r²SCAN+U run on Mg2VF6 (P42/mnm) finished: calculated energy band gap = 2.86 eV
DFT-r2SCAN run on Gd2MgTe4 (Imma) finished: calculated energy band gap = 1.00 eV
DFT-HSE06 run on Cs3Lu3Hf2S10 (cesium lutetium hafnium sulfide) (Cm) finished: calculated energy band gap = 2.88 eV
DFT-PBE run on ordered In0.5Ga0.5N (R3m), [0001] axis strained uniaxially by +3% (remark: doubtful: so small a gap may close between the k-points) finished: calculated energy band gap = 0.07 eV [experiment: In0.5Ga0.5N (alloy, wurtzite, P63mc): band gap = 1.75 eV (film, 295 K, optical absorption)]
HSEsol run on Rb2CuRhBr6 (rubidium copper rhodium bromide) (I4/m) finished: calculated energy band gap = 1.38 eV
DFT-r2SCAN run on LaScBe4C4 (lanthanum scandium beryllium carbide) (P4/mmm) finished: calculated energy band gap = 0.00 eV
an optimally tuned hybrid with spin-orbit coupling run on Hf2GeO6 (I41/a) finished: calculated energy band gap = 6.92 eV
DFT-HSE06 run on Be2ThB2O7 (Pmn21) finished: calculated energy band gap = 6.47 eV
r²SCANh run on Cu3PSe2S2 (Pmn21) finished: calculated energy band gap = 1.57 eV
WC run on TiRu (Pm-3m), on the lattice of ZrRu finished: calculated energy band gap = 0.00 eV [experiment: unstrained TiRu (B2, Pm-3m): band gap = 0 eV (a metal, no gap)]
GW (G0W0@LDA) run on rhombohedral barium metatitanate finished: calculated energy band gap = 3.85 eV [experiment: BaTiO3 (P4mm): band gap = 3.2 eV]
DFT-HSE06 run on CsTmO2 (R-3m) (remark: 4f levels left out) finished: calculated energy band gap = 3.85 eV
DFT-HSE06 run on Ca(BH4)2 (calcium tetrahydroborate) (P-4m2) finished: calculated energy band gap = 5.49 eV
TASK run on NiAs-type BaO (P63/mmc) finished: calculated energy band gap = 3.97 eV [experiment: BaO (rocksalt, Fm-3m): band gap = 4.0 eV]
PBE0@PBE run on InGa3Se2S2 (P3m1), +1.5% uniaxial strain along [1-100] finished: calculated energy band gap = 2.25 eV
DFT-PBE run on ordered Hg0.5Zn0.5Cl2, 2D sheet, εyy = +3%, other strain components zero, y in-plane and ⊥ shortest lattice vector finished: calculated energy band gap = 2.51 eV
DFT-r2SCAN run on intermetallic Fe7Ir (Im-3m) finished: calculated energy band gap = 0.00 eV
DFT-PBEsol run on LaCrGe3 (lanthanum chromium germanide) (P63/mmc) finished: calculated energy band gap = 0.00 eV [experiment: band gap = 0 eV (hexagonal, metallic, no gap)]
DFT-HSE06 run on Cs2Tl3I7 (cesium thallium iodide) (P4/mmm) finished: calculated energy band gap = 0.97 eV
DFT-PBE run on SrGeB2O6 (P1) finished: calculated energy band gap = 4.18 eV
DFT-HSE06 run on SrGeOSe2 (P212121) finished: calculated energy band gap = 3.44 eV [experiment: band gap = 3.16 eV (UV-vis diffuse reflectance)]
DFT-r2SCAN run on intermetallic V4Al (I4/mmm), nonmagnetic calculation finished: calculated energy band gap = 0.00 eV
DFT-PBEsol run on LaCrF6 (lanthanum chromium fluoride) (R-3) finished: calculated energy band gap = 2.38 eV
DFT-r2SCAN run on YSnSbO6 (P321) finished: calculated energy band gap = 2.49 eV